[DFT-r2SCAN] CrAsP in C2/m: volume per atom = 14.6 Å3/atom
[optB86b-vdW] MgSnC₂O₆ in R3̄: volume per atom = 11.5 Å3/atom
[DFT-r2SCAN] AlWTi₂ in Fm3̄m: volume per atom = 15.9 Å3/atom
[DFT-r2SCAN] MoNbTa in I4mm: volume per atom = 17.1 Å3/atom
[r2SCANh] In₅YLu₆O₁₈ in Cm: volume per atom = 13.6 Å3/atom
[DFT-r2SCAN] CuHf₂Ge₄ in Cmcm: volume per atom = 16.8 Å3/atom; vs expt.: volume = 16.57 Å³/atom (diffraction)
[DFT-r2SCAN] FrRb2PdF5 in P4/mbm: volume per atom = 20.6 Å3/atom
[PET-OMAD-S (machine-learned potential)] Pd₂Mo in R3̄m: volume per atom = 14.7 Å3/atom